DFT results

DFT (PBE) gives pyrite-type MgSe2 (space group Pa-3) a net magnetic moment μ of 0.00 Bohr magnetons per atom. DFT (r2SCAN) predicts that LaBiO2Cl2 (space group P2_1/m) has a net magnetic moment μ of 0.00 Bohr magnetons per atom. DFT (r2SCAN) predicts that KGaO2 (space group R-3m) has a net magnetic moment μ of 0.00 Bohr magnetons per atom. DFT (PBE) predicts that LiRh3 (space group Imm2) has a net magnetic moment μ of 0.00 Bohr magnetons per atom. DFT (r2SCAN) predicts that ScCrO3 (space group C2) has a net magnetic moment μ of 0.00 Bohr magnetons per atom. DFT (r2SCAN) gives TaWC (space group P3m1) a net magnetic moment μ of 0.00 Bohr magnetons per atom. vdW-DF-cx gives KAs4O6Br (space group P6/mmm) a net magnetic moment μ of 0.00 Bohr magnetons per atom. DFT (r2SCAN) gives MnRhIr (space group Pnma) a net magnetic moment μ of 0.00 Bohr magnetons per atom. vdW-DF3-opt2 predicts that YOBr (space group P4/nmm) has a net magnetic moment μ of 0.00 Bohr magnetons per atom. DFT (r2SCAN) gives SrVO2(PO4) (space group P2_1/c) a net magnetic moment μ of 0.00 Bohr magnetons per atom. DFT (r2SCAN) predicts that TlAlS2 (space group C2/c) has a net magnetic moment μ of 0.00 Bohr magnetons per atom. DFT (PBE) gives CsPd2F5 (space group Imma) a net magnetic moment μ of 0.00 Bohr magnetons per atom. PBE0 gives LiHfON (space group I4_1md) a net magnetic moment μ of 0.00 Bohr magnetons per atom. DFT (r2SCAN) gives CaPtP (space group P-6m2) a net magnetic moment μ of 0.00 Bohr magnetons per atom. DFT (r2SCAN) predicts that CdBeF4 (space group I4_1/a) has a net magnetic moment μ of 0.00 Bohr magnetons per atom. r2SCAN+U gives SrNiF5 (space group P4_2/mmc) a net magnetic moment μ of 0.00 Bohr magnetons per atom. r2SCAN+U gives LiBiF4 (space group P4/nbm) a net magnetic moment μ of 0.00 Bohr magnetons per atom. r2SCAN+U predicts that RbBiFe2O5 (space group P4/mmm) has a net magnetic moment μ of 0.00 Bohr magnetons per atom. DFT (r2SCAN) predicts that Tl2MgF4 (space group I4/mmm) has a net magnetic moment μ of 0.00 Bohr magnetons per atom. r2SCAN+rVV10 gives Y2NiSb4 (space group P-4m2) a net magnetic moment μ of 0.00 Bohr magnetons per atom. DFT (r2SCAN) predicts that Na2Cu2RuO6 (space group C2/m) has a net magnetic moment μ of 0.00 Bohr magnetons per atom. DFT (r2SCAN) gives KTcO(PO4) (space group C2/m) a net magnetic moment μ of 0.00 Bohr magnetons per atom. DFT (r2SCAN) gives PdGeS (space group Pbca) a net magnetic moment μ of 0.00 Bohr magnetons per atom. DFT (r2SCAN) predicts that K3Y(BO3)2 (space group Pnnm) has a net magnetic moment μ of 0.00 Bohr magnetons per atom. DFT (PBEsol) predicts that LaMnSi2 (space group Cmcm) (remark: the magnetic order is undecided) has a net magnetic moment μ of 0.46 Bohr magnetons per atom. When it is measured, the saturation moment per atom is 0.45 μB (powder, 4.2 K, magnetisation extrapolated to infinite field). DFT (r2SCAN) predicts that RhAuBi2 (space group P-3m1) has a net magnetic moment μ of 0.00 Bohr magnetons per atom. r2SCAN+rVV10 predicts that NaBP2O7 (space group Pcca) has a net magnetic moment μ of 0.00 Bohr magnetons per atom. DFT (r2SCAN) predicts that CeCrFeB6 (space group Imm2) has a net magnetic moment μ of 0.00 Bohr magnetons per atom. r2SCAN+rVV10 gives Na3InCl6 (space group P-31c) a net magnetic moment μ of 0.00 Bohr magnetons per atom. DFT (PBEsol) gives KTiF5 (space group I212121) a net magnetic moment μ of 0.00 Bohr magnetons per atom. DFT (r2SCAN) predicts that LuTiTaB6 (space group P-6m2) has a net magnetic moment μ of 0.00 Bohr magnetons per atom. DFT (r2SCAN) gives Sc3SbO7 (space group R-3c) a net magnetic moment μ of 0.00 Bohr magnetons per atom.